DFT results

With r2SCAN+rVV10, we obtain for RbTlPt3Se4 (Cm, No. 8) a mass density of 8.57 g cm⁻³, an E_compound − E_competing phases of 60 meV per atom and an atomization energy per atom of 4.16 eV per atom.

Calculations on GeNF (Pca21, No. 29) with HSE06 yield a computed minimum direct band gap of 4.73 eV.

With PBEsol, we obtain for Ra2LaBiO6 (R-3) a computed minimum direct band gap of 2.24 eV.

With PBEsol, we obtain for MoAl2 (P6/mmm, No. 191) a DOS within ~0.2 eV of E_F of 0.593 states/eV per atom, a G_VRH of 72.81 GPa, a Young's modulus (Voigt–Reuss–Hill average) of 190.0 GPa, an elastic stiffness constant C11 of 253.6 GPa, an elastic stiffness constant C12 of 136.1 GPa and an elastic stiffness constant C13 of 76.63 GPa.

With PBE, we obtain for ScAlN2 (P4/mmm) (remark: doubtful) an ε(0) of 95.9.

With SCAN, we obtain for CoCu2Al (P4/mmm, No. 123) an average Fermi velocity of 3.511 10⁵ m/s.

Calculations on Sn3Se2Br2 (C2/m) with r2SCAN, of the electrons alone, at long wavelengths yield a birefringence of 0.965 and a n of 3.302.

With a learned potential, which relaxed it where DFT didn't, we obtain for KMgBO3 (P63/mmc) a volume after relaxation with a machine-learning potential only of 10.85 Å³/atom, a formation energy after relaxation with a machine-learned potential only of -2.698 eV per atom and an E_hull (ML potential only, no DFT relaxation) of 60 meV per atom.

Calculations on wurtzite SiC (at 1.5 GPa) with PET-MAD-S 1.6+D3(BJ) (machine-learned potential) yield a lowest ω_opt(Γ) (< 0 if imaginary) of 261.2 1/cm, an average lattice thermal conductivity at 300 K of 524.6 W m-1 K-1, an in-plane (⊥ c) lattice thermal conductivity at 300 K of 559.0 W m-1 K-1, a c-axis κ_lat at 300 K of 455.8 W m-1 K-1 and an average lattice thermal conductivity of the isotopically pure crystal at 300 K of 581.0 W m-1 K-1. Experiment gives SiC (4H, P63mc) at ambient pressure a thermal conductivity of 4.9 W/(cm K) (300 K). Experiment gives SiC (6H, P63mc) at ambient pressure a thermal conductivity of 4.9 W/(cm K) (in the basal plane, 298 K) and a thermal conductivity of 273 W/(m K) (single crystal, along c, 300 K, semi-insulating).

With r2SCAN+rVV10, for the best-conducting or the mean polarisation, we obtain for NaSrPo3 (Cmcm, No. 63) a lowest plasmon energy (best-conducting or mean polarization) of 2.58 eV.

Calculations on EuHf(BO3)2 (R-3, No. 148) with HSE06 yield an electronic band gap at the HSE06 level of 3.33 eV.

Calculations on Na2Si2Se5 (Cmcm, No. 63) with r2SCAN+rVV10 yield an atomic volume of 26.3 Å³/atom.

Calculations on Ti4In2CN (P-3m1, No. 164) with PBEsol with the coupling to phonons yield a linear specific heat coefficient of 10.47 mJ/(mol K²).

With DD-r2SCANH with spin-orbit coupling, we obtain for H-LaBO3 (P21/m, No. 11) a DD-r²SCANH direct–fundamental gap difference E_g,dir − E_g of 0.29 eV.

Calculations on a Br dopant on a Se site (site 2 of 4) in AgFeGa4Se8 (P1, No. 1) (1 in 16) with PET-OMat-S (machine-learned potential) yield an energy of substitution of -0.40 eV.

With VASP (PBE+U), we obtain for Sb in Al12Ga24N36 a defect level above the VBM of 1.042 eV, a photoluminescence energy of 2.63 eV and a rate coefficient for radiative electron capture of 2.38 10⁻¹³ cm³/s.

Calculations on SiBr2 (Pnma, No. 62) with r²SCAN yield a computed Kane parameter E_p for the transition across the lowest direct bandgap of 1.47 eV.

With r²SCAN, we obtain for Hg(SCN)2 (C2/m, No. 12) a high-frequency dielectric constant of 3.88.

Calculations on LiTi2V2O6 (C2, No. 5) with r²SCAN yield a magnetic moment of 0.00 μ_B/atom.

Calculations on TlYS2 (R-3m) with PBEsol yield a G_VRH of 29.43 GPa, a Young's modulus (Voigt–Reuss–Hill average) of 74.19 GPa, an elastic stiffness constant C11 of 92.44 GPa, an elastic stiffness constant C12 of 26.56 GPa and an elastic stiffness constant C13 of 33.95 GPa.

With MACE-MPA-0 (machine-learned potential), we obtain for B3 BeSe (+1.2% uniaxial strain along [110]) an atomic volume of 17.9 Å³/atom.

Calculations on the BaAg2Sn2 (103) surface (I4/mmm, No. 139) with PBE yield a surface energy σ of 0.50 J/m².

With PBE, we obtain for tetragonal YOCl a mass density of 4.51 g cm⁻³, an E_compound − E_competing phases of 48 meV per atom and an atomization energy per atom of 6.00 eV per atom.

Calculations on PdTeI (P42/mmc, No. 131) with r²SCAN yield a mass density of 6.56 g cm⁻³, an E_compound − E_competing phases of -30 meV per atom, an atomization energy per atom of 2.90 eV per atom and a D(E_F) of 0.27 per eV per atom.

Calculations on RbPO3 (Cc, No. 9) with HSE06 yield a formation energy from the elements of -2.35 eV per atom. In the lab, RbPO3 (P21/c) shows a formation enthalpy of -1237 kJ/mol (298.15 K, National Bureau of Standards evaluation of decomposition pressures).

Calculations on 1T-SnS2 (+0.5% biaxial strain in the (0001) plane) with PBE+D3(BJ) yield an elastic stiffness constant C33 of 29.28 GPa, an elastic stiffness constant C44 of 11.67 GPa, an E_strained − E_unstrained of 0.463 meV per atom, an average in-plane stress (σ_xx + σ_yy)/2 (tensile > 0) of 0.698 GPa and a ν_VRH of 0.231. Experimentally, unstrained SnS2 (2H (also labelled 1T), trigonal berndtite, P-3m1) has a C33 of 39 GPa (single crystal, 295 K, rho*v_L^2 from time-domain Brillouin scattering velocity).

Calculations on Y2C (R-3m, No. 166) (+4.5% biaxial strain in the (0001) plane) with PBEsol yield a unit-cell parameter a of 3.722 angstrom, a unit cell dimension c of 17.91 angstrom, a mass density of 4.401 g cm⁻³, a mean nearest-neighbour (NN) spacing of 2.514 angstrom, a shortest Y nearest-neighbour distance of 2.514 angstrom and a longest Y–X distance (X = first-shell neighbor) of 2.514 angstrom. In the lab, unstrained Y2C (R-3m) shows a = 3.625, c = 17.964 Å (diffraction).

With r2SCAN+rVV10, we obtain for the NaCaP (331) surface (F-43m, No. 216) (remark: may be polar) a surface energy σ of 0.73 J/m².

Calculations on K4H3(OH) (Fmm2, No. 42) with HSE06 yield a computed minimum direct band gap of 4.75 eV.

With r²SCAN, we obtain for MnCrSe2Br (Pnma, No. 62) a mass density of 5.11 g cm⁻³, an atomization energy per atom of 3.49 eV per atom and a D(E_F) of 0.242 per eV per atom.

Calculations on TiSiC2 (P3m1, No. 156) with PBEsol yield a lowest ω_opt(Γ) (< 0 if imaginary) of 200.4 1/cm.

With HSE06, we obtain for Cs6AuSbPo (Imm2) a computed band gap of 0.93 eV.